antifluorite Na2Te
functional: PET-OMAD-S (machine-learned potential)
lowest Γ-point phonon frequency excluding acoustic modes (imaginary reported as negative): 133.5 cm^-1
directionally averaged linear coefficient of thermal expansion (CTE) at 300 K: 35.46 ppm/K
mode-averaged Grüneisen parameter at T = 300 K: 1.590
constant-pressure heat capacity at 300 K: 76.41 J/(mol K)
entropy at 298.15 K: 127.89 J/(mol K)
experiment: heat capacity = 77.3 J/(mol K) (C1 type, 298.15 K)

tetragonal NaLi3Zr2F12 (I41/acd), element: Na
functional: a learned potential, harmonic, on a structure that the potential relaxed and DFT didn't
upper edge divided by lower edge of the lowest-frequency gap in the phonon spectrum computed with a machine-learning force field (1 without a gap): 1.4
E_ZP (ML potential): 54.5 meV atom⁻¹
vibrational entropy at 298 K by a learned potential: 457 J/(mol K)
MLIP-predicted mean sodium phonon frequency: 144 cm^-1
rms displacement of Na along one axis at 298 K from a machine-learned potential: 0.179 Å

C15 CaIr2 (Fd-3m)
functional: DFT-PBEsol
lowest Γ-point phonon frequency excluding acoustic modes (imaginary reported as negative): 64.61 cm^-1
directionally averaged linear coefficient of thermal expansion (CTE) at 300 K: 10.02 ppm/K
mode-averaged Grüneisen parameter at T = 300 K: 2.407
constant-pressure heat capacity at 300 K: 75.24 J/(mol K)
entropy at 298.15 K: 117.87 J/(mol K)

NaVO2 (R-3m)
functional: harmonic phonons (r2SCAN+U, with PBEsol+U's Born charges)
high-to-low edge ratio of the lowest vibrational band gap in r2SCAN with a Hubbard U correction (1 if no gap exists): 1
r2SCAN+U ZPE: 64.2 meV atom⁻¹
vibrational entropy at 298 K (r2SCAN+U): 69.6 J/(mol K)
harmonic isochoric heat capacity at 298 K from r2SCAN with a Hubbard U correction: 78.4 J/(mol K)

rhombohedral ordered Cd0.5Hg0.5S (R3m)
functional: DFT-PBEsol
lowest Γ-point phonon frequency excluding acoustic modes (imaginary reported as negative): 30.39 cm^-1
directionally averaged linear coefficient of thermal expansion (CTE) at 300 K: 3.541 ppm/K
mode-averaged Grüneisen parameter at T = 300 K: 0.419
constant-pressure heat capacity at 300 K: 46.70 J/(mol K)
entropy at 298.15 K: 79.56 J/(mol K)

epsilon-FeSi (P213), at 16 GPa
functional: DFT-PBEsol
lowest Γ-point phonon frequency excluding acoustic modes (imaginary reported as negative): 227.3 cm^-1
directionally averaged linear coefficient of thermal expansion (CTE) at 300 K: 5.242 ppm/K
mode-averaged Grüneisen parameter at T = 300 K: 1.511
constant-pressure heat capacity at 300 K: 39.94 J/(mol K)
entropy at 298.15 K: 33.16 J/(mol K)
experiment: FeSi (P213) at ambient pressure: linear thermal expansion coefficient = 13 10⁻⁶/K (298 K), heat capacity = 49.8 J/(mol K) (298 K), standard entropy = 11 cal/(mol K) (298 K)

wurtzite CdTe (P63mc)
functional: DFT-PBEsol
lowest Γ-point phonon frequency excluding acoustic modes (imaginary reported as negative): 27.00 cm^-1
directionally averaged linear coefficient of thermal expansion (CTE) at 300 K: 4.878 ppm/K
linear thermal expansion coefficient perpendicular to the c axis at 300 K: 4.950 ppm/K
linear thermal expansion coefficient parallel to the c axis at 300 K: 4.735 ppm/K
mode-averaged Grüneisen parameter at T = 300 K: 0.512
constant-pressure heat capacity at 300 K: 48.82 J/(mol K)
experiment: CdTe (F-43m): linear thermal expansion coefficient = 4.9 10⁻⁶/K (300 K), linear thermal expansion coefficient = 4.8 10⁻⁶/K (300 K), heat capacity = 50.2 J/(mol K) (298 K, experimental value from handbooks); CdTe (zincblende, F-43m): Grüneisen parameter = -0.85 (low-temperature limit, from thermal expansion)

tetragonal Na2HgSnS4 (I-42m)
functional: a learned potential, harmonic, on a structure that the potential relaxed and DFT didn't
upper edge divided by lower edge of the lowest-frequency gap in the phonon spectrum computed with a machine-learning force field (1 without a gap): 1.15
E_ZP (ML potential): 34.6 meV atom⁻¹
vibrational entropy at 298 K by a learned potential: 280.0 J/(mol K)